Computed values

[HSE06 + SOC] triclinic LaBN2 (P-1), conduction-band electrons: Seebeck coefficient at 900 K (doping 1e+18 per cm³) = -708 μV/K, Seebeck coefficient at 900 K (doping 1e+19 per cm³) = -510 μV/K, Seebeck coefficient at 900 K (doping 1e+20 per cm³) = -313 μV/K, Seebeck coefficient at 900 K (doping 1e+21 per cm³) = -121 μV/K
[r2SCAN with HSE06 band edges] tetragonal aluminium fluoride (AlF3) (P4/nmm), Cl replacing F (Cl_F), 8j position, fractional coordinates 0.12, 0.12, 0.09, at the defect's most favourable allowed chemical potentials: formation energy with Fermi level at valence band top (charge +2) = -1.78 eV, formation energy with Fermi level at valence band top (charge +1) = -1.57 eV
[DFT-r2SCAN] cubic Laves phase LuAl2: elastic constant (C11) = 200 GPa, elastic constant (C12) = 36.7 GPa, elastic constant (C44) = 67.1 GPa
[r2SCAN shifted to the HSE06 gap] orthorhombic KPb2F5 (Cmcm): refractive index at long wavelengths = 1.58, electronic permittivity = 2.51, refractive index at 589 nm = 1.61, birefringence at long wavelengths = 0.004, birefringence at 589 nm = 0.009, Abbe number = 31
[DFT-r2SCAN] orthorhombic manganese tetraboride (MnB4) (Pnnm): volume = 7 Å³/atom [measured: MnB4 (C2/m): volume 7.33 Å³/atom (diffraction)]
[DFT-r2SCAN] monoclinic Mg8PdGa2 (C2/m): resistivity times mean free path along worst axis = 20.0 ×10⁻¹⁶ Ω m²
[HSEsol+SOC] trigonal Ru2IrO6 (P-3m1): density of states within about 0.2 eV of the Fermi level = 0.243 states/eV per atom
[MS0] rhombohedral InAl4N5 (R3m): hole mass (harmonic mean over directions) = 0.736 m_e